Simulation summary

crystal  symmetry  system  functional  average volume per atom [Å3/atom]  lab value
Rb3ScCl6  R-3m  no spin  r2SCAN+U  35.3  Rb3ScCl6 (Fm-3m): volume = 30.52 Å³/atom (293 K, diffraction)